{"compound": "ReAlSi", "space_group": "Ibam", "method": "r2SCAN, averaged at 300 K", "⟨m_h*⟩ [m₀]": 0.33}
{"compound": "Hf3Ti2Pt3C", "space_group": "P4/mmm", "method": "r2SCAN meta-GGA", "mass density [g/cm3]": 13.86, "energy relative to competing phases [meV atom⁻¹]": 158, "crystal binding energy relative to isolated atoms [eV atom⁻¹]": 6.82, "total DOS at the Fermi energy [per eV per atom]": 0.64}
{"compound": "CrB-type ScSi", "space_group": "Cmcm", "method": "DFT (PBEsol)", "mass density [g/cm3]": 3.439, "mean nearest-neighbor separation [Å]": 2.582, "lattice parameter along the a axis [Å]": 3.951, "b-axis length [Å]": 9.822, "unit-cell parameter c [Å]": 3.636, "mean distance d_avg of the 15 nearest atoms from the Sc site [Å]": 3.150, "experiment": "density 3.363 g/cm³ (X-ray), a = 3.988, b = 9.882, c = 3.659 Å (powder, experimental cell quoted from ICSD 42946, on the paper's own axes)"}
{"compound": "V5Pt", "space_group": "C2/m", "method": "r2SCAN meta-GGA", "average volume per atom [Å^3/atom]": 13.4}
{"compound": "ThMg2C2", "space_group": "P-3m1", "method": "HSE06+D3", "remark": "without LO-TO splitting", "ω_max(Γ) [cm^-1]": 553}
{"compound": "delta-HfN", "system": "+1% uniaxial strain along [001]", "method": "DFT (PBEsol)", "electrical resistivity at 300 K [micro-ohm cm]": 11.6, "experiment": "unstrained HfN (Fm-3m): resistivity 33 μΩ cm (295 K, handbook value)"}
{"compound": "Ca3Ir4Ga4", "space_group": "I-43m", "method": "r2SCAN meta-GGA", "Drude plasma frequency calculated with r2SCAN [eV]": 2.09, "line resistivity at 8 nm linewidth and 300 K (square cross-section, r2SCAN) [micro-ohm cm]": 122.9, "phonon-limited resistivity at 77 K from the Ziman formula (r2SCAN) [micro-ohm cm]": 15.09, "phonon-limited temperature coefficient of resistivity α (r2SCAN, 300 K) [% per K]": 0.35, "Drude scattering time τ at room temperature [fs]": 14.0, "resistivity anisotropy ρ_max/ρ_min (r2SCAN)": 1}
{"compound": "NbP", "space_group": "P-6m2", "method": "DFT (PBEsol)", "remark": "without LO-TO splitting", "ω_max(Γ) [cm^-1]": 370, "experiment": "NbP (non-centrosymmetric body-centred tetragonal (NbAs type), I41md): highest zone-centre phonon 389.2 cm⁻¹ (single crystal, 300 K, polarized micro-Raman)"}
{"compound": "FeRh2Zn", "space_group": "Fm-3m", "system": "double counting: fixed, kelvin: 600", "method": "PBEsol+DMFT at 600 K with a fixed double counting, paramagnetic", "calculated paramagnetic-phase band gap from dynamical mean-field theory [eV]": 0.0, "largest long-lived local moment along one axis in paramagnetic DMFT [μB]": 2.9, "largest instantaneous local magnetic moment along one axis from DMFT [μB]": 3.08}
{"compound": "BaAlNpN3", "space_group": "Cmcm", "method": "r2SCAN meta-GGA", "calculated VBM–CBM gap [eV]": 0.49}
{"compound": "spinel CdAl2O4", "method": "r2SCAN meta-GGA", "enthalpy of formation [eV atom⁻¹]": -2.69, "experiment": "formation enthalpy -1917 kJ/mol (298 K, Kubaschewski's thermochemical tables)"}
{"compound": "WSiAs", "space_group": "P4/nmm", "method": "DFT (PBEsol)", "average volume per atom [Å^3/atom]": 15.2}
{"compound": "Cs2TlScI6", "space_group": "Fm-3m", "method": "r2SCAN meta-GGA", "net magnetization [μ_B/atom]": 0.00}
{"compound": "Li2GeF6", "space_group": "P-31m", "method": "r2SCAN meta-GGA", "mass density [g/cm3]": 3.85, "crystal binding energy relative to isolated atoms [eV atom⁻¹]": 4.32}
{"compound": "OFF-framework SiO2 at 355 K and 1 bar", "system": "SF6 alone", "method": "VASP (PBE-D3)", "heat released on adsorption [kJ/mol]": 41.3, "activation barrier for intracrystalline diffusion [RT]": 0.704}
{"compound": "Ta2VN3", "space_group": "P-62m", "method": "DFT (PBEsol)", "enthalpy of formation [eV atom⁻¹]": -1.30}
{"compound": "Fe2(NH3)2S3", "space_group": "Cm", "method": "r2SCAN meta-GGA", "mass density [g/cm3]": 2.02, "energy relative to competing phases [meV atom⁻¹]": 26, "crystal binding energy relative to isolated atoms [eV atom⁻¹]": 3.62}
{"compound": "FeCr2Se5", "space_group": "Cmcm", "method": "DFT (PBEsol)", "highest magnetic moment on any atom [μB]": 1.42, "μ_0M_s [T]": 0.00, "abs(P(E_F)) [%]": 0.0, "magnetic energy difference ΔE = E_other − E_FM (lowest-energy other order) [meV per magnetic atom]": -12}
{"compound": "rock-salt SrS", "space_group": "Fm-3m", "system": "at 2 GPa", "method": "PET-OMAD-S (machine-learned potential)", "average volume per atom [Å^3/atom]": 25.7, "experiment": "SrS (Fm-3m) at ambient pressure: volume 27.14 Å³/atom (diffraction)"}
{"compound": "Cs6Al4O9", "space_group": "R-3m", "method": "DFT (PBE)", "average volume per atom [Å^3/atom]": 19.9}
{"compound": "KNaTi2O5", "space_group": "Cm", "method": "HSE06 hybrid DFT", "calculated min. direct gap [eV]": 5.11}
{"compound": "4H hexagonal Ag", "system": "Pt(Ag) defect (site 2 of 2), 25% Pt", "method": "DFT-LDA", "electronic density of states near the Fermi level (within about 0.4 eV) [states/eV per atom]": 0.354}
{"compound": "SrPb3Te4", "space_group": "Pm-3m", "method": "HSE06 hybrid DFT", "remark": "doubtful: it includes the strain energy of another functional's geometry", "mixing enthalpy with respect to Fm-3m SrTe and Fm-3m PbTe [meV atom⁻¹]": 32.83}
{"compound": "Pt2Al3", "space_group": "P-3m1", "system": "-3% biaxial strain in the (0001) plane", "method": "PW91", "average volume per atom [Å^3/atom]": 15.8}
{"compound": "NbWS2Se2", "space_group": "Cm", "system": "2D slab, 1 layer", "method": "PBE+D3(BJ)", "cleaving energy [J m-2]": 0.62}
{"compound": "Cs4Sb2O5", "space_group": "Cm", "method": "HSE06 hybrid DFT", "calculated VBM–CBM gap [eV]": 3.81}
{"compound": "TlBa2BiS4", "space_group": "Cm", "method": "r2SCAN+rVV10", "calculated min. direct gap [eV]": 1.52}
{"compound": "Ba6SiGeO10", "space_group": "I-42m", "system": "-0.5% biaxial strain in the (110) plane", "method": "r2SCAN meta-GGA", "ΔE vs. the undeformed cell [meV atom⁻¹]": 0.497, "half-trace of the in-plane stress tensor (compression negative) [GPa]": -0.732}
{"compound": "WAl5", "space_group": "P6322", "method": "DFT (PBEsol)", "single-crystal elastic constant C33 [GPa]": 296.6, "single-crystal elastic constant C44 [GPa]": 111.8, "isotropic Poisson ratio (VRH)": 0.192, "polycrystalline longitudinal sound velocity [km/s]": 6.826, "S-wave velocity of the polycrystalline material [km/s]": 4.215, "Debye temperature (elastic) [K]": 559.3}
{"compound": "Sc3MgZr4Pt8", "space_group": "Pm-3m", "method": "DFT (PBEsol)", "mass density [g/cm3]": 12.26, "total DOS at the Fermi energy [per eV per atom]": 0.75}
{"compound": "BaAlSiH", "space_group": "P3m1", "method": "HSE06 hybrid DFT", "net magnetization [μ_B/atom]": 0.00}
{"compound": "MoTi2N3", "space_group": "I4/mmm", "method": "DFT (PBEsol)", "enthalpy of formation [eV atom⁻¹]": -1.38}